tetragonal Cu₅Zn₄Sn (space group P4/mmm, No. 123)
functional: DFT (PBEsol)
N(E) within ~0.2 eV of EF: 0.271 states/eV per atom

cubic SnCl₂ (space group Fm-3m, No. 225)
functional: DFT (r2SCAN)
magnetic moment: 0.00 μB/atom

monoclinic Ba₂ZnCl₆ (space group P2₁/c, No. 14)
functional: r2SCAN+rVV10
hole effective mass at 15° from the normal to the ab plane: 2.9 m0
hole effective mass along the b axis: 8.1 m0
effective hole mass along a direction 15° from the a axis: 10 m0

amorphous 40.9Ta₂O₅–54TiO₂–5.1Nb₂O₅ (mol%)
functional: r2SCAN+rVV10
remark: a learned potential made the glass
dens.: 6.20 g/cm3

trigonal Ge₂Te₃ (space group P-31m, No. 162)
functional: r2SCAN+rVV10
layer thickness z_max − z_min from atomic coordinates: 3.78 Å
monolayer strain on release from the crystal: -0.3 %
bulk layer spacing d: 7.08 Å
distance of closest approach between atoms of different layers: 3.83 Å

monoclinic SrPbGeS₄ (space group P2₁/m, No. 11)
functional: r2SCAN+rVV10 shifted to the HSE06 gap
long-wavelength index of refraction: 2.52
electronic contribution to the dielectric constant: 6.35
real part of the complex refractive index at 589 nm: 2.69
long-wavelength birefringence: 0.096
birefringence Δn at 589 nm: 0.115
energy at which direct absorption first reaches 1 per micrometre: 3.10 eV

MgAgAs (space group Pnma)
functional: DFT (r2SCAN)
Fermi-level density of states: 0.007 per eV per atom

tetragonal Ga₂SeS₂ (space group I4₁md, No. 109), temp. 600 K
functional: r2SCAN+rVV10
phonon frequency below which 50% of the heat is carried: 29 cm^-1
phonon frequency below which 90% of the heat is carried: 160 cm^-1

orthorhombic BaCeAgSe₃ (space group Cmcm, No. 63)
functional: hybrid DFT (HSE06)
calculated smallest direct gap: 2.52 eV

monoclinic Ba₂Sc₂(B₂O₅)(BO₃)₂ (space group C2/c, No. 15), CB electrons
functional: r2SCAN + SOC
peak relaxation-time-normalized power factor at 300 K: 9.2 ×10¹⁰ W/(m K² s)
peak relaxation-time-normalized power factor at 600 K: 14 ×10¹⁰ W/(m K² s)
peak relaxation-time-normalized power factor at 900 K: 17 ×10¹⁰ W/(m K² s)

amorphous 48Ta₂O₅–14.6Al₂O₃–29.3ZrO₂–8.1BaO (mol%)
functional: r2SCAN+rVV10
remark: a learned potential made the glass
harmonic heat capacity at 100 K: 0.143 kJ/(kg K)
harmonic heat capacity at 150 K: 0.212 kJ/(kg K)
harmonic heat capacity at 200 K: 0.267 kJ/(kg K)
harmonic heat capacity at 250 K: 0.309 kJ/(kg K)
harmonic heat capacity at 300 K: 0.340 kJ/(kg K)
harmonic heat capacity at 400 K: 0.383 kJ/(kg K)

antifluorite Be₂C
functional: rev-vdW-DF2
average volume per atom: 6.7 Å^3/atom
experiment: volume = 6.77 Å³/atom (diffraction)

CaNiF4 (space group C2/c)
functional: r2SCAN+U
Ni 3d PDOS per atom integrated over occupied states: 8.1
occupied Ni 3d band centre relative to the VBM: -1.61 eV
F 2p PDOS per atom integrated over occupied states: 5.8
occupied F 2p band centre relative to the VBM: -2.62 eV

amorphous 39.7La₂O₃–7.4Ga₂O₃–7.4TiO₂–45.6TeO₂ (mol%)
functional: r2SCAN+rVV10
remark: a learned potential made the glass
mass density ρm: 5.802 g/cm3
modulus of elasticity in tension: 65.240 GPa
avg. CN of cations: 5.777
average bond distance: 2.316 Å
formation energy per atom: -2.709 eV atom⁻¹

UO2Cl2 (space group Pnma)
functional: hybrid DFT (HSE06)
calculated smallest direct gap: 3.43 eV
calculated fundamental gap including spin–orbit effects: 3.10 eV
calculated Eg^dir (with SOC): 3.10 eV

hexagonal SrNi₂Zn₃ (space group P6/mmm, No. 191)
functional: DFT (PBEsol)
bulk modulus K: 92 GPa

Y contact on GaAs(110)
functional: r2SCAN with HSE06 band edges
remark: this method failed a lab check: a barrier's change between two contacts on one III–V crystal; this method failed a lab check: a barrier's change between two nitrides or other such compounds on Si or Ge
Schottky barrier height for electrons: 0.64 eV
Schottky barrier height for holes: 0.59 eV
experiment: Y on GaAs: Schottky barrier for electrons = 0.71 eV (film, 1e+16 carriers per cm³, MOCVD-grown GaAs, metal deposited in UHV, I-V)

Ca4PuZr3N8 (space group R-3m)
functional: DFT (r2SCAN)
Fermi-level DOS including spin-orbit effects: 0.011 per eV per atom

triclinic C₃H₉ClN₄O₇ (space group P-1, No. 2)
functional: r2SCAN+rVV10
electron effective mass at 5° from [110]: 4.1 m0
electron effective mass at 15° from [1−10]: 25 m0

orthorhombic Ag₂SnSeS₂ (space group Cmc2₁, No. 36), missing silver atom (v_Ag), at the chemical potential limit most favorable to the defect
functional: r2SCAN+rVV10 with HSE06 band edges
defect formation energy ΔHD,q (q = 0, EF = EV): 1.10 eV
defect formation energy ΔHD,q (q = -1, EF = EV): 1.18 eV

monoclinic BiSnBS₄ (space group P2₁, No. 4)
functional: HSE06 + SOC
carrier concentration n = p in the undoped material at 900 K: 3.6e+15 per cm³

rhombohedral ordered Cd₀.₈Zn₀.₂Te (space group R3m, No. 160), interstitial hydrogen (Hᵢ)
functional: r2SCAN+rVV10 with HSE06 band edges
zero-phonon line for electron capture in charge state 0: 1.05 eV
relaxation energy for electron capture in charge state 0: 0.59 eV
avg. phonon energy (e⁻ capture at q = 0): 17 meV
Huang–Rhys factor (lower bound) for electron capture in the 0 charge state: 35.5
classical barrier for electron capture by multiphonon emission at a center of charge 0: 0.09 eV
luminescence band maximum for radiative capture of an electron by the defect with charge 0: 0.46 eV

cubic ZnCr₅Se₈ (space group F-43m, No. 216), temp. 300 K
functional: DFT (r2SCAN)
remark: metallic, and in good metals electrons carry most of the heat; the lattice part leaves out scattering by electrons, so may be too high
lattice thermal conductivity: 5.3 W m-1 K-1
lattice thermal conductivity κl in the absence of isotopic disorder: 5.4 W m-1 K-1
lattice thermal conductivity at a crystallite size of 100 nm: 3.0 W m-1 K-1
lattice contribution to the thermal diffusivity: 2.9 mm²/s
constant-volume heat capacity: 1.84 MJ/(m³ K)
specific-heat-weighted anharmonic phonon linewidth in percent of frequency: 0.99

orthorhombic Sc₈Ru₂Zn (space group Imm2, No. 44)
functional: DFT (r2SCAN)
E_f: -0.34 eV atom⁻¹

Ni(UO2)2(AsO4)2·12H2O (space group P-1)
functional: r2SCAN+U+rVV10
Ni 3d PDOS per atom integrated over occupied states: 8.2
occupied Ni 3d band centre relative to the VBM: -1.56 eV
U 6d PDOS per atom integrated over occupied states: 1.7
occupied U 6d band centre relative to the VBM: -3.43 eV
U 5f PDOS per atom integrated over occupied states: 2.6
occupied U 5f band centre relative to the VBM: -1.86 eV

LaCu2Al3 (space group P6/mmm)
functional: DFT (r2SCAN)
shear modulus: 65.0 GPa
modulus of elasticity in tension: 160 GPa
Poisson's ratio (μ): 0.23
mass per unit volume: 5.45 g/cm3
bulk modulus −V(∂P/∂V): 98.3 GPa
universal anisotropy index A^U: 0.14

Pm-3m BaMoO3(100) on F-43m AlSb(100)
functional: r2SCAN+rVV10
shortest film–substrate distance: 1.81 Å
dipole-induced potential shift at the interface: -1.54 eV

rhombohedral LaCuO₃, substitutional rhenium impurity at the copper site (Re_Cu), substitution level 1/8
functional: DFT (PBEsol)
N(E) within ~0.4 eV of EF: 0.224 states/eV per atom

wurtzite-derived Mg₂PN₃, substitutional silicon impurity at the nitrogen site (Si_N), 8b position, fractional coordinates 0.14, 0.2, 0.55
functional: r2SCAN with HSE06 band edges
0–0 transition energy for hole capture starting from charge state -1: 2.56 eV
dFC (hole capture, initial charge state -1): 0.71 eV
average vibrational quantum for hole capture by a center of charge -1: 74 meV
Huang–Rhys factor (lower bound) for hole capture in the -1 charge state: 9.5
classical barrier for nonradiative hole capture in charge state -1: 1.22 eV
PL band maximum ħω_max for radiative capture of a VBM hole in charge state -1: 1.85 eV

tetragonal ScFePt₆ (space group P4/mmm, No. 123)
functional: DFT (r2SCAN)
wavelength of the dip in reflectivity: 420 nm
reflectivity at the bottom of the spectral dip: 60 %

orthorhombic Ca₂AgBiS₄ (space group Fmm2, No. 42)
functional: DFT (r2SCAN)
VB1–VB2 splitting: 0.05 eV

hexagonal ordered Hf₀.₅Ti₀.₅Sb₀.₅As₀.₅ (space group P6₃mc, No. 186)
functional: DFT (r2SCAN)
Fermi-level density of states: 0.32 per eV per atom